DFT results

[HSE06] TiZr2Se6 [P-3m1]: computed least direct gap = 0.89 eV
[PET-OMAD-S (machine-learned potential)] LiI [Fm-3m]: Poisson's ratio (Hill average) = 0.220, longitudinal speed of sound in a polycrystal = 3.102 km/s, transverse speed of sound in a polycrystal = 1.859 km/s, elastic Debye temperature = 207.7 K; vs experiment: Poisson's ratio 0.264 (single crystal, 300 K), longitudinal speed of sound 2.85 km/s (298 K), transverse speed of sound 1.608 km/s (isotropic speed), Debye temperature 200.5 K (calorimetric, low-temperature heat capacity)
[r2SCAN] VLaO2N [C2]: magnetic moment = 0.00 μB per atom
[r2SCAN] Sn2Ba [P-3m1]: formation energy = -0.70 eV per atom
[HSE06] CdRa2As2 [Pnma]: computed band gap = 0.66 eV
[Tersoff (force field)] C [Fd-3m], -2% biaxial strain in the (001) plane: energy relative to the unstrained cell = 17.48 meV/atom, mean in-plane stress, positive in tension = -25.61 GPa
[SevenNet-l3i5 (machine-learned potential)] Bi4PO4I [C2/m]: lowest optical phonon at the zone centre (negative if imaginary) = 25.36 cm⁻¹
[PBE] BiIrLu [F-43m]: computed band gap = 0.00 eV